Q: What does PET-MAD-S 1.6 (machine-learned potential) give for orthorhombic Al4P3As in Amm2, no. 38?
A: The B0 is 76 GPa.

Task: estimate the r2SCAN meta-GGA result for cubic MgY3N in Pm-3m, no. 221.
Answer: B0 76 GPa

Q: What does r2SCAN meta-GGA give for orthorhombic Co2Mn in Cmcm, no. 63?
A: The B0 is 175 GPa.

Q: What does r2SCAN meta-GGA give for orthorhombic Ni3Y2B6 in Cmmm, no. 65?
A: The B0 is 196 GPa.

Q: What does r2SCAN meta-GGA give for VO(AsO4) in P21/c?
A: The B0 is 46 GPa.

Task: estimate the DFT-LDA result for karelianite (vanadium sesquioxide).
Answer: B0 258 GPa
Experimentally, V2O3 (R-3c) has a bulk modulus of 175 GPa (karelianite, isothermal, high-pressure XRD).

Q: What does r2SCAN meta-GGA give for W6Mo in R-3?
A: The B0 is 313 GPa.

Task: estimate the DFT (PBEsol) result for Lu4PAsBiSb in P2/m.
Answer: B0 77 GPa

Q: What does r2SCAN+U give for Cs2VO(P2O7) in Pnma?
A: The B0 is 32 GPa.

Q: What does r2SCAN+U give for tetragonal manganese aluminate in P4_122, no. 91?
A: The B0 is 210 GPa.
Experimentally, MnAl2O4 (Fd-3m) has a bulk modulus of 200 GPa (single crystal, Brillouin scattering).

Q: What does r2SCAN meta-GGA give for Zr3PN in Cmcm?
A: The B0 is 179 GPa.

Q: What does Stillinger-Weber (force field) give for Zn3HgSSe3 in Pm?
A: The B0 is 71 GPa.